In the lab, MgS (Fm-3m) shows a highest zone-centre phonon of 240 cm⁻¹ (infrared spectroscopy). Within r2SCAN, B1 MgS (remark: without LO-TO splitting) is found to have a highest-frequency Γ mode without LO–TO splitting of 236 1/cm.

Zr2ZnAl (I4/mmm) was studied in AM05 (remark: without LO-TO splitting), where its highest-frequency Γ mode without LO–TO splitting equals 322 1/cm.

Within PET-MAD-S 1.6 (machine-learned potential), Ag4Al3 (Immm) (+2% biaxial strain in the (001) plane, other dimensions held) (remark: without LO-TO splitting) is found to have a highest-frequency Γ mode without LO–TO splitting of 257 1/cm.

Within vdW-DF3-opt2, Rb2AuBr (Fm-3m) (on the lattice of Cs2AuBr) (remark: without LO-TO splitting) is found to have a highest-frequency Γ mode without LO–TO splitting of 64 1/cm.

Ta2Co (I4/mcm) (+2% biaxial strain in the (110) plane, other dimensions held) was studied in r2SCAN (remark: without LO-TO splitting), where its highest-frequency Γ mode without LO–TO splitting equals 298 1/cm.